{"compound": "BaMgInAl2", "space_group": "Imm2", "method": "r2SCAN", "unscreened free-electron (Drude) plasma energy [eV]": 3.83, "smallest eigenvalue of the unscreened plasma frequency tensor [eV]": 2.67, "lowest plasmon energy ħω_pl [eV]": 11.14, "solar absorptance at zero transmittance [%]": 43, "visible transmittance T_vis at a film thickness of 10 nm [%]": 20, "width of the hyperbolic region [eV]": 0.00}
{"compound": "monoclinic ordered NiGe0.75Si0.25", "space_group": "P21/m", "system": "Ge 3d core level, reference: germanium, in space group 227", "method": "r2SCAN", "BE relative to E_F [eV]": 29.00, "ΔBE [eV]": -0.36, "ΔBE (initial-state contribution) [eV]": 0.00, "relaxation contribution to the binding energy shift [eV]": -0.36}
{"compound": "cubic ZnCuNiNb", "space_group": "F-43m", "method": "r2SCAN", "Fermi-level DOS projected onto Nb 4d orbitals (per eV per Nb atom)": 0.74, "Fermi-level DOS projected onto Ni 3d orbitals (per eV per Ni atom)": 0.27, "Fermi-level DOS projected onto Cu 3d orbitals (per eV per Cu atom)": 0.16, "Fermi-level DOS projected onto Zn 3d orbitals (per eV per Zn atom)": 0.008}
{"compound": "monoclinic Bi6ZnO15P2", "space_group": "C2", "system": "Er_Bi, growth environment most conducive to this defect, lattice site 4c (0.03, 0.54, 0.74)", "method": "r2SCAN with HSE06 band edges", "defect formation energy at the valence band maximum (q = +2) [eV]": -0.17, "defect formation energy at the valence band maximum (q = +1) [eV]": -0.07, "defect formation energy at the valence band maximum (q = 0) [eV]": 0.66}
{"compound": "monoclinic Pt2LaCa2", "space_group": "P21/m", "method": "r2SCAN", "stiffness matrix element C46 [GPa]": -3.8}
{"compound": "beta-GaO2H", "space_group": "Pmn21", "method": "AMSET without the carriers' screening of phonons (r2SCAN's bands fitted to HSE06's, with spin-orbit coupling)", "Fröhlich scattering fraction for holes in the impurity-free crystal at 600 K [%]": 83, "p-type power factor anisotropy at 600 K (AMSET, best-axis peak over worst-axis value at the same doping)": 2.4, "maximum p-type power factor along the best axis at 600 K from AMSET [μW/(cm K²)]": 4.0, "σ (p = 10¹⁹ cm⁻³, 600 K, AMSET) [S/cm]": 1, "hole mobility at p = 10¹⁹ cm⁻³ and 600 K (AMSET) [cm²/(V s)]": 1}
{"compound": "tetragonal Al3CuPt4La2", "space_group": "P-4m2", "method": "r2SCAN", "Fermi-level DOS projected onto La 5d orbitals (per eV per La atom)": 0.77, "Fermi-level DOS projected onto La 4f orbitals (per eV per La atom)": 0.096, "Fermi-level DOS projected onto Pt 5d orbitals (per eV per Pt atom)": 0.42, "Fermi-level DOS projected onto Cu 3d orbitals (per eV per Cu atom)": 0.11, "Fermi-level DOS projected onto Al 3p orbitals (per eV per Al atom)": 0.53}
{"compound": "monoclinic CdCu2SiSe3S", "space_group": "Cm", "method": "r2SCAN", "remark": "signs depend on the cell's orientation", "linear electro-optic coefficient r42 [pm/V]": -2.75, "linear electro-optic coefficient r23 [pm/V]": -2.31, "linear electro-optic coefficient r51 [pm/V]": 1.74, "linear electro-optic coefficient r13 [pm/V]": 1.38, "linear electro-optic coefficient r33 [pm/V]": -0.56, "linear electro-optic coefficient r31 [pm/V]": 0.17}
{"compound": "orthorhombic Ge2ON2", "space_group": "Cmc21", "system": "O_i", "method": "r2SCAN with HSE06 band edges", "remark": "further charges may be stable", "zero-phonon energy for hole capture at a centre of charge -2 [eV]": 2.50, "structural relaxation energy after a defect of charge -2 captures a hole [eV]": 0.83, "mean energy of the phonons coupled to hole capture by a centre of charge -2 [meV]": 41, "Huang–Rhys factor S (lower bound, hole capture, q = -2)": 20.2, "classical activation barrier to radiationless hole capture at a centre of charge -2 [eV]": 0.84, "photoluminescence peak energy for radiative recombination of a valence-band hole with the defect in charge state -2 [eV]": 1.67}
{"compound": "monoclinic Zn2Sr2As3", "space_group": "C2/m", "method": "r2SCAN + SOC", "remark": "The undoped crystal's own electrons and holes change the coefficient by 10 μV/K or more up to 10¹⁹ per cm³ at 600 K and up to 10¹⁹ at 900 K, and the second set's often at heavier doping and lower temperature too. Those values hang on the gap, and on giving electrons and holes the same relaxation time. r2SCAN usually makes a gap too narrow. HSE06 gives these bands a gap of 0.65 eV", "undoped electrical conductivity over relaxation time along the third principal axis at 300 K [×10¹⁸ per Ω m s]": 0.00082, "undoped electrical conductivity over relaxation time along the third principal axis at 600 K [×10¹⁸ per Ω m s]": 0.048, "undoped electrical conductivity over relaxation time along the third principal axis at 900 K [×10¹⁸ per Ω m s]": 0.21}
{"compound": "Gd0.25Y0.75AlO3", "space_group": "Pnma", "system": "disordered solid solution", "method": "r2SCAN", "E_f [eV per atom]": -3.62}
{"compound": "Sc3Al3C2O5", "space_group": "P63/mmc", "method": "r2SCAN", "O 2p electron count per atom (filled states)": 5.1, "mean energy of the filled oxygen 2p states measured from the valence band edge [eV]": -6.26}
{"compound": "monoclinic BeCs2O2", "space_group": "P21/c", "method": "r2SCAN", "E_f [eV per atom]": -1.96}
{"compound": "monoclinic Fe3Li4TeO12", "space_group": "P2", "method": "r2SCAN+U", "calculated minimum direct energy gap [eV]": 0.70, "calculated band gap with SOC [eV]": 0.67}
{"compound": "trigonal Zn3Ga3Si2TaO14", "space_group": "P321", "method": "r2SCAN+D3(BJ)", "wavenumber of the lowest-lying optical phonon at the Brillouin zone centre (negative if imaginary) [cm^-1]": -102.5, "mean clamped-ion dielectric constant": 3.711, "long-wavelength refractive index n_∞ averaged over polarisation directions": 1.927, "optical birefringence (extraordinary minus ordinary)": 0.058}
{"compound": "A15 IrV3", "space_group": "Pm-3n", "method": "r2SCAN", "average linear thermal expansion coefficient at 300 K [ppm/°C]": 6.1, "mean coefficient of linear thermal expansion from 300 to 1000 K [ppm/°C]": 6.6, "full-QHA average linear expansion coefficient α at 300 K [ppm/°C]": 6.2, "thermodynamic Gruneisen parameter (300 K)": 1.62, "rate of pressure rise with temperature at constant volume at 300 K [MPa/K]": 4.6, "zero-point volume expansion [% of volume]": 0.32}
{"compound": "cubic Mg6GeO8", "space_group": "Fm-3m", "system": "(001) in-plane biaxial strain of +1.6%", "method": "mTASK", "remark": "doubtful", "hole effective mass (harmonic mean over directions) [m_e]": 1.482}
{"compound": "orthorhombic AlSrBa2Ge2", "space_group": "Ibam", "method": "r2SCAN", "ħω_p [eV]": 1.21, "rms band velocity at the Fermi level [×10⁵ m/s]": 2.49, "interconnect figure of merit ρλ [×10⁻¹⁶ Ω m²]": 89.7, "minimum plasma frequency [eV]": 0.83, "largest principal plasma frequency [eV]": 1.58, "product of resistivity and electron mean free path along the most favourable axis [×10⁻¹⁶ Ω m²]": 54.9}
{"compound": "tetragonal In15Cd8PdGe8As32", "space_group": "I-4", "method": "r2SCAN+rVV10", "E_f [eV per atom]": -0.21}
{"compound": "trigonal MoTa2Ba3O9", "space_group": "P-3m1", "method": "r2SCAN+U", "barium phonon band centre [cm^-1]": 106, "tantalum phonon band centre [cm^-1]": 178, "molybdenum phonon band centre [cm^-1]": 235, "oxygen phonon band centre [cm^-1]": 400}
{"compound": "tetragonal FeAs2O4", "space_group": "P42/mbc", "method": "r2SCAN+U shifted to the HSE06 gap", "long-wavelength index of refraction": 1.99, "ε_inf": 3.94, "optical constant n at 589 nm": 2.05, "long-wavelength birefringence": 0.094, "birefringence at 589 nm": 0.099, "V_d": 20}
{"compound": "monoclinic CuZnBa4O6", "space_group": "C2/m", "method": "HSE06", "average volume per atom [Å3/atom]": 17.3}
{"compound": "tetragonal NbTi3CN3", "space_group": "P4/mmm", "method": "PBEsol", "E_f [eV per atom]": -1.54}
{"compound": "orthorhombic Ca3SiO", "space_group": "Imma", "method": "PBEsol", "average volume per atom [Å3/atom]": 20.2, "measured": "Ca3SiO (Pnma): volume = 20.98 Å³/atom (diffraction)"}
{"compound": "monoclinic SrN2I2", "space_group": "C2/m", "method": "r2SCAN+rVV10 shifted to the HSE06 gap", "threshold energy for direct absorption of 1 per micrometer [eV]": 5.63, "calculated blueshift of the absorption onset from the bandgap [eV]": 0.46, "threshold energy for direct absorption of 10 per micrometer [eV]": 5.68, "optical absorption coefficient for vertical transitions at a wavelength of 589 nm [per μm]": 0.00, "η_max of an ideal 0.5 μm thick solar cell (direct transitions only) [%]": 0.0}
{"compound": "tetragonal InYCa2O", "space_group": "P4/mmm", "method": "r2SCAN", "Fermi-level DOS projected onto Ca 3d orbitals (per eV per Ca atom)": 0.078, "Fermi-level DOS projected onto Y 4d orbitals (per eV per Y atom)": 0.15, "Fermi-level DOS projected onto In 5s orbitals (per eV per In atom)": 0.002, "Fermi-level DOS projected onto In 5p orbitals (per eV per In atom)": 0.047, "Fermi-level DOS projected onto O 2p orbitals (per eV per O atom)": 0.001}
{"compound": "rhombohedral ordered Cd0.8Zn0.2Te", "space_group": "R3m", "system": "Te_i, at the chemical potential limit most favorable to the defect", "method": "r2SCAN+rVV10 with HSE06 band edges", "defect formation energy at mid-gap [eV]": 1.49}
{"compound": "Fe7Ni3", "space_group": "C2/m", "method": "r2SCAN", "mean Bader basin volume V_Bader of Fe [Å3]": 11.2, "mean Bader basin volume V_Bader of Ni [Å3]": 12.2}
{"compound": "trigonal ordered In0.5Ga0.5N", "space_group": "P3m1", "system": "1.5 GPa", "method": "r2SCAN", "wavenumber of the lowest-lying optical phonon at the Brillouin zone centre (negative if imaginary) [cm^-1]": 105.8, "average lattice thermal conductivity at 300 K [W m-1 K-1]": 85.90, "lattice contribution to the thermal conductivity normal to the c axis at 300 K [W m-1 K-1]": 93.75, "lattice thermal conductivity parallel to c (300 K) [W m-1 K-1]": 70.21, "direction-averaged lattice contribution to the thermal conductivity at 300 K with every element isotopically pure [W m-1 K-1]": 90.14}
{"compound": "orthorhombic ZnGdCsS3", "space_group": "Cmcm", "method": "r2SCAN+rVV10", "mean local plus induced spin moment per Gd atom [μB]": 7}
{"compound": "monoclinic Sn2In6Ag", "space_group": "C2/m", "method": "r2SCAN", "E_f [eV per atom]": 0.07}
{"compound": "cubic AlIrFeTi (331)", "space_group": "F-43m", "system": "without spin polarization", "method": "r2SCAN", "remark": "may be polar", "surface energy σ [J m-2]": 3.14}